| crystal | symmetry | case | theory | remark | result | expt. |
|---|---|---|---|---|---|---|
| amorphous Fe60Co20B14Si6 | - | - | DFT (r2SCAN) | a learned potential made the glass | density 7.46 g/cc | - |
| ZnGa3ON3 | P1 | electrons | HSE06 with spin–orbit coupling | - | thermoelectric power at 300 K and a carrier density of 1e+18 cm⁻³ -295 μV/K; thermoelectric power at 300 K and a carrier density of 1e+19 cm⁻³ -122 μV/K; thermoelectric power at 300 K and a carrier density of 1e+20 cm⁻³ -32 μV/K | - |
| Rb4Th2(P2Se6)3 | P-1 | Rb vacancy, site 2i at 0.3 0.83 0.65 | r2SCAN+rVV10 with HSE06 band edges | further charges may be stable | PL FWHM (300 K, electron capture, initial charge 0) 0.42 eV | - |
| LaSc0.25Y0.75O3/Ba0.5Pb0.5HfO3 on Ba0.5Pb0.5HfO3(001) | - | - | a dielectric-dependent hybrid with spin–orbit coupling | - | valence band offset of LaSc0.25Y0.75O3 with respect to Ba0.5Pb0.5HfO3 -0.326 eV; calculated band gap of LaSc0.25Y0.75O3 6.676 eV; calculated band gap of Ba0.5Pb0.5HfO3 4.485 eV | - |
| Co2TeO3Cl2 | - | Se substituting for O (site 2 of 2) in a sheet, 1 in 12 | DFT (r2SCAN) | - | calculated widest band gap in the vicinity of the Fermi level 0.785 eV; calculated ε(lowest unoccupied) − ε(highest occupied) 0.785 eV | - |
| platinum dioxide (110)/ThNiSn(100) stack | - | - | r2SCAN+rVV10 | - | work of separation per unit area 4.25 J m⁻²; shortest nearest-neighbor distance across the interface 1.96 Å; interfacial dipole energy 3.15 eV | - |
| delafossite AgAlO2 | R-3m | - | DFT (r2SCAN) | - | frequency of the strongest Raman-active phonon 712 cm-1; percent of the area under the Raman spectrum due to the strongest band 95; scattering efficiency of the strongest Raman-active phonon 530 ×10⁻⁹ per cm per sr; total Raman scattering efficiency 560 ×10⁻⁹ per cm per sr; mean optical dielectric constant 5.31 | - |
| LiSi2O2(AsO4) | C2/c | - | DFT (r2SCAN) | - | E_f -2.46 eV/atom | - |
| CuHg2InSe4 | I-4 | +1% biaxial strain in the (001) plane | hybrid DFT (HSE06) | - | calculated VBM–CBM gap 0.24 eV | - |
| CaFe2I8 | C2/m | - | r2SCAN+U+rVV10 | - | atomic volume 40.8 Å^3/atom | - |
| RbMnP | P4/nmm | - | r2SCAN+rVV10 | - | modulus of rigidity (G) 21.0 GPa; E-modulus 50.7 GPa; Poisson coefficient 0.21; density 3.94 g/cc; bulk modulus under hydrostatic loading 27.0 GPa; universal anisotropy index (5G_V/GR + KV/KR − 6) 1.6 | - |
| Ba2Ga2O5 | Imma | - | HSEsol+SOC | - | calculated VBM–CBM gap 2.78 eV | - |
| Fe3NiP2 | Pmc21 | - | DFT (r2SCAN) | - | elastic constant C11 327 GPa; elastic constant C12 170 GPa; elastic constant C13 148 GPa; elastic constant C22 418 GPa; elastic constant C23 143 GPa; elastic constant C33 295 GPa | - |
| SnSe2 on ZrNI | - | - | r2SCAN+rVV10 with HSE06 band edges | - | conduction band offset of SnSe2 with respect to ZrNI -0.840 eV | - |
| OsSbSe | P21/c | Br on Se's site, in the growth that favours it most | r2SCAN with HSE06 band edges | further charges may be stable | midgap formation energy 2.09 eV | - |
| Sc3Hf | Imm2 | - | DFT (r2SCAN) | metallic, and in good metals electrons carry most of the heat | ratio of bulk modulus to shear modulus 1.61; longitudinal acoustic velocity 4.78 km/s; transverse speed of sound 2.79 km/s; mean sound speed 3.09 km/s; Debye temperature (ΘD) 319 K; minimal lattice thermal conductivity (k_min) 0.69 W/m·K | - |
| ZrCo4Au | F-43m | Al on the Co site, 1 in 16 | DFT (PBEsol) | doubtful | net spin magnetisation per cell 15.67 μB | - |
| ordered SrSn0.75Si0.25 | Pmm2 | +1.5% uniaxial strain along [001] | DFT (LDA) | - | N(E) within ~0.2 eV of EF 0.438 states/eV per atom; strain energy 1.424 meV/atom; uniaxial stress σ (positive in tension) 0.954 GPa | - |
| 4H-SiC | - | C vacancy adjacent to Cl on the C site | DFT (r2SCAN) | - | (2+/3+) triple donor level above the valence band 0.58 eV | - |
| ZrTi4N2 | R-3m | - | DFT (r2SCAN) | - | electric field gradient Vzz at Zr -13.0 ×10²¹ V/m²; electric field gradient asymmetry η at the zirconium nucleus 0.00; absolute value of the nuclear quadrupole coupling constant of zirconium 55.5 MHz; highest NQR transition frequency for Zr 16.7 MHz; electric field gradient Vzz at N 0.10 ×10²¹ V/m²; electric field gradient asymmetry η at the nitrogen nucleus 0.00 | - |
| BiSeI | P21/m | two-dimensional crystal, 1 layer | TASK | - | surface electron affinity χ 3.90 eV | BiSeI (Pnma): surface electron affinity 4.1 eV (film, UPS ionisation energy minus the measured optical gap) |
| Sr2Ti2RuN5 | Immm | - | DFT (r2SCAN) | - | E_f -1.24 eV/atom | - |
| TiAl3 | I4/mmm | (101) surface, ending in half a plane of Al over Al, Ti, Al, Al, Al and Al and, on the other side, ending in half a plane of Al over Al, Ti, Al and Ti | DFT (r2SCAN) | - | average surface formation energy 1.93 J m⁻²; mean tensile surface stress averaged over in-plane directions 2.2 N/m | - |
| I-42d AgInSe2(110) on P42/mnm GeO2(100) | - | - | r2SCAN+rVV10 | - | work of separation per unit area 0.523 J m⁻²; shortest nearest-neighbor distance across the interface 2.20 Å; interfacial dipole energy -0.773 eV | - |